| Compound | Symmetry | Case | experiment | Method | Remark | Calculated electronic band gap [eV] |
|---|---|---|---|---|---|---|
| YU2O6 | Imm2 | - | - | r²SCAN+U | - | 0.7 |
| Sc4CoBi | C2/c | - | - | r²SCAN | - | 0.0 |
| IrOF4 | I4/m | - | - | r²SCAN | - | 0.8 |
| Al5P2AsSb2(100) slab | Imm2 | 4.1 Å film | - | HSE | - | 2.6 |
| double perovskite Sr2CaWO6 | P21/c | on the r2SCAN structure | optical gap 3.6 eV (at room temperature, from the onset of optical absorption) | QSGW | - | 6.4 |
| BaPtSn | C2/m | - | - | HSE | - | 0.0 |
| Sc2Cu2Bi | P4/mbm | - | - | GGA-PBEsol | - | 0.0 |
| MgCd2S3 | Immm | +4.5% shear strain between [010] and [001] | - | DD-r²SCANH | - | 1.9 |
| VSnIrS6 | Cm | - | - | vdW-DF-cx | doubtful: the gap is so narrow that the bands may be crossed or inverted | 0.1 |
| PrVO4 | I41/amd | - | band gap 3.06 eV (optical absorption) | GW (G₀W₀@r²SCAN) | 4f levels left out | 5.3 |
| α-AgGaO2 | R-3m | - | band gap 2.38 eV (α, delafossite) | r²SCAN0 | - | 3.1 |
| NaCeSe4 | P4/nbm | - | - | r²SCAN+rVV10 | - | 0.5 |
| BeZn2S3 | R3m | - | - | DFT-LDA | - | 2.6 |
| Fe2Ir5Ni2 | C2/m | - | - | DFT-LDA | not the ground state | 0.0 |
| HfCo6Zn5 | Cmmm | - | - | r²SCAN | - | 0.0 |
| C16H17NO6 | P-1 | - | - | HSE | - | 3.0 |
| InSiSe3 | R-3 | - | - | vdW-DF-cx | - | 0.8 |
| Ta4Al3Si3 | P2/c | 2 + 2 superlattice | - | r²SCAN | - | 0.0 |
| MgGa2SnAs4 | I-42m | - | - | GW (G₀W₀@r²SCAN) | - | 1.3 |
| ZnAlGeN3 | C222 | - | - | HSE | - | 3.4 |
| BeB2N2 | R-3m | - | - | r²SCAN | - | 2.4 |
| Rb2LiCeI6 | Fm-3m | - | - | HSE | - | 4.0 |
| SrMgPO4F | C2/c | - | - | HSE | - | 7.3 |
| PtLi2In | P4/mmm | - | - | HISS | - | 0.0 |